La₄Sn₃ (I4̄3d, cubic) by DFT-HSE06 -> bandgap calculated with spin–orbit coupling (SOC) 0.00 eV
CsLa(NH₂)₄ (Cc, monoclinic) by DFT-r2SCAN -> mean atoms-in-molecules (AIM) charge on Cs 0.83 e, mean atoms-in-molecules (AIM) charge on La 2.14 e, mean atoms-in-molecules (AIM) charge on N -1.37 e, mean atoms-in-molecules (AIM) charge on H 0.31 e
Zr₃Cu₄ (I4/mmm, tetragonal) by DFT-r2SCAN -> imaginary part of the interband dielectric function at 3 eV 13, imaginary part of the interband dielectric function at 5 eV 9.8
FrCoTiOF5 (Imma) by DFT-HSE06 -> max. abs. magnetic moment per Co atom (within atomic spheres) 2.64 μB
La₂MgIr₄Ga₃ (P4̄m2, tetragonal) by DFT-r2SCAN -> mean La Bader volume 20.8 Å³, mean Mg Bader volume 5.8 Å³, mean Ir Bader volume 25.6 Å³, mean Ga Bader volume 14.0 Å³
ZrTi₃As₂ (I4mm, tetragonal) by DFT-r2SCAN -> shear modulus μ 71.4 GPa, tensile modulus 184 GPa, Poisson's ratio σ 0.29, volumetric mass density 6.31 g/cm^3, B 143 GPa, Ranganathan–Ostoja-Starzewski anisotropy index 0.59
r-BN (R3m), +4.5% shear strain between [1-100] and [11-20] by AK13 -> calculated lowest direct band-gap energy E_dir 5.486 eV [expt.: BN (hexagonal (h-BN), P63/mmc): smallest direct gap 6.4 eV (film, 300 K, photocurrent spectroscopy)]
Cs2SeI4 (I4/mmm) by r²SCAN+rVV10 -> formation enthalpy -1.01 eV atom⁻¹
Ca₂GaRhO₆ (P2₁/c, monoclinic) by DFT-r2SCAN -> number of electrons in occupied 4s states per Ga atom 0.5, Ga 4s-band center vs. E_F (occupied states) -6.98 eV, number of electrons in occupied 4p states per Ga atom 0.7, Ga 4p-band center vs. E_F (occupied states) -4.74 eV, number of electrons in occupied 4d states per Rh atom 6.7, Rh 4d-band center vs. E_F (occupied states) -4.20 eV
InP/GaAs0.5625Sb0.4375 on InP(110) by HSE06 + spin-orbit coupling -> barrier height for electrons going from InP to GaAs₀.₅₆₂₅Sb₀.₄₃₇₅ 0.073 eV, barrier height for holes going from InP to GaAs₀.₅₆₂₅Sb₀.₄₃₇₅ -0.805 eV, calculated bandgap of InP 1.384 eV, calculated bandgap of GaAs₀.₅₆₂₅Sb₀.₄₃₇₅ 0.653 eV
CoPO₄ (cobalt(III) phosphate) (P2₁, monoclinic) by r²SCAN+U -> energy above the convex hull 76 meV per atom, volumetric mass density 2.78 g/cm^3
La2RuP (Amm2) by DFT-r2SCAN -> bare intraband plasma frequency ħω_p 2.87 eV, smallest principal Drude plasma energy ħω_p 1.82 eV, lowest plasmon frequency 12.39 eV, opaque-surface solar absorptance α_sol 44 %, visible light transmittance of a 10 nm film 22 %, hyperbolic bandwidth 0.00 eV
Sc₂HfAlC(101) surface (P4/mmm, tetragonal), half a layer of ScHf termination above ScAlC by DFT-r2SCAN -> work function Φ 3.17 eV
Zr₂Ir₆B (Fm3̄m, cubic) by DFT-r2SCAN -> mean atoms-in-molecules (AIM) charge on Zr 1.91 e, mean atoms-in-molecules (AIM) charge on Ir -0.68 e, mean atoms-in-molecules (AIM) charge on B 0.23 e
Cs2SnHgCl6 (R-3) by DFT-r2SCAN -> B_0 30 GPa
Mn3Sn2Ge (P6/mmm) by DFT-r2SCAN -> magnetic polarization J 0.81 T, magnitude of the spin polarization at the Fermi level 26 %, E(lowest non-FM order) − E(FM) 7 meV per magnetic atom